crystal	space group	system	expt.	theory	remark	result
YbLu$_3$AlSiO$_9$	P2$_1$/c	-	-	r2SCAN meta-GGA	-	bulk elastic modulus 142 GPa
BaMnO$_2$Cl	Cmcm	-	-	r2SCAN+U	-	Ba 5p electron count per atom (filled states) 5.9; band center ε_5p − E$_{VBM}$ of occupied Ba states -10.62 eV; Mn 3d electron count per atom (filled states) 5.0; band center ε_3d − E$_{VBM}$ of occupied Mn states -2.74 eV; O 2p electron count per atom (filled states) 5.2; band center ε_2p − E$_{VBM}$ of occupied O states -1.96 eV
wurtzite indium(III) arsenide	-	shear strain of +4.5% between the [0001] and [1$\bar{1}$00] directions	InAs (wurtzite, P63mc): band gap = 0.44 eV (nanostructure, 300 K, polarized photocurrent spectroscopy)	r2SCAN0	doubtful	calculated bandgap 1.32 eV
CaMg2AsP	P3m1	-	-	r2SCAN meta-GGA	signs depend on the cell's orientation	ionic part of the EO coefficient r$_{33}$ 0.22 pm/V; ionic part of the EO coefficient r$_{51}$ -0.01 pm/V; ionic part of the EO coefficient r$_{22}$ -0.01 pm/V; ionic part of the EO coefficient r$_{13}$ -0.09 pm/V
In$_2$Se$_2$S	C2/m	Mg-for-In substitution, Wyckoff position 4i (0.34, 0, -0.0)	-	r2SCAN+rVV10 with HSE06 band edges	further charges may be stable; The perfect crystal gains by a distortion that a defect or a carrier set off in another calculation, so it is probably unstable at 0 K, and these numbers are for the undistorted form	zero-phonon line (ZPL) for electron capture at q = 0 1.49 eV; d$_{FC}$ (electron capture, initial charge state 0) 0.42 eV; mean phonon energy of the q → q − 1 electron-capture transition with q = 0 22 meV; lower bound on the electron–phonon coupling strength (Huang–Rhys S) for electron capture at defect charge 0 18.9; configuration-coordinate crossing-point barrier for electron capture by the 0 charge state 0.67 eV; peak emission energy E$_{em}$ for electron capture at charge 0 (if radiative) 1.06 eV
CuZr$_2$O$_5$	P$\bar{1}$	-	-	r2SCAN meta-GGA	-	density 5.63 g/cm^3; energy of cohesion 6.56 eV/atom
Ca$_6$InN$_5$	P6$_3$/mcm	-	-	r2SCAN meta-GGA	elastically unstable	density 3.18 g/cm^3
CH$_8$BN	Pnma	-	-	r2SCAN with spin–orbit coupling	-	valence-band spin splitting 0.00 meV; valence-band spin-splitting coefficient α 0.00 eV Å; spin splitting of the conduction band 0.00 meV; coefficient α of the linear-in-k spin splitting in the conduction band 0.00 eV Å
CsRbH2	P4/mmm	-2.4% biaxial strain in the (110) plane	-	HSE06@PBE	-	calculated bandgap 3.62 eV
Ce$_2$Sb	I4/mmm	(101) facet, terminated by Ce over Sb	-	r2SCAN+rVV10	-	work function φ 2.83 eV
TiP$_2$S$_6$	Fdd2	calculated at 600 K	-	r2SCAN meta-GGA	-	frequency at which the normalised accumulated lattice thermal conductivity for 100 nm crystallites reaches 50% 36 cm^-1; frequency at which the normalised accumulated lattice thermal conductivity for 100 nm crystallites reaches 90% 114 cm^-1
TiCoRuCu	F-43m	-	-	MACE-MPA-0 (machine-learned potential)	without LO-TO splitting	highest-frequency Γ mode without LO–TO splitting 207 cm^-1
Na$_3$BP$_2$	P2$_1$/c	P self-interstitial	-	HSE06 hybrid DFT	-	(+1/0) level relative to the valence band maximum 0.45 eV; (+1/0) level's depth below the conduction band minimum 2.16 eV; (0/-1) level relative to the valence band maximum 1.20 eV; (0/-1) level's depth below the conduction band minimum 1.40 eV
2H-tungsten(IV) selenide	P6$_3$/mmc	shear strain of +1.5% between the [11$\bar{2}$0] and [0001] directions	-	optB88-vdW	-	energy difference ΔE with respect to the unstrained lattice 0.204 meV atom⁻¹; τ 0.206 GPa
cubic Fe$_3$Si (110)/cubic CrN (100) interface	-	-	-	r2SCAN+rVV10 with HSE06 band edges	this method failed a lab check: a barrier's change between two metals on one substrate	n-type Schottky barrier 0.58 eV; p-type Schottky barrier 1.03 eV
SrPdCd$_2$	Cmcm	-	-	r2SCAN meta-GGA	-	1D u$_{rms}$(Sr) at 298 K 0.116 Å; 1D u$_{rms}$(Pd) at 298 K 0.114 Å; 1D u$_{rms}$(Cd) at 298 K 0.118 Å